1. antiperovskite SnLa₃N: r2SCAN+rVV10 cell volume per atom 26 A^3/atom
2. bismuth vanadium oxide (BiVO₄) (No. 5): optB88-vdW cell volume per atom 15 A^3/atom [experiment: BiVO4 (Pbcn): volume = 13.46 Å³/atom (diffraction)]
3. cesium potassium zinc phosphide (CsKZn₂P₂) (No. 164): PBEsol+D3 cell volume per atom 25 A^3/atom
4. InPS4 (I-4), +0.5% uniaxial strain along [001]: TM cell volume per atom 24 A^3/atom [experiment: unstrained InPS4 (I-4): volume = 23.87 Å³/atom (diffraction)]
5. Na2LaSbS4 (P2/m): HSE06 cell volume per atom 24 A^3/atom
6. Co₉AgCu₂ intermetallic (No. 2), P-1 configuration, 67% heteroatomic pairs: MACE-MPA-0 (machine-learned potential) cell volume per atom 12 A^3/atom
7. Mn2Pt3Cu (Pmmm): r2SCAN cell volume per atom 14 A^3/atom
8. gallium selenide (Ga₂Se₅) (No. 12): MACE-MPA-0+D3(BJ) (machine-learned potential) cell volume per atom 25 A^3/atom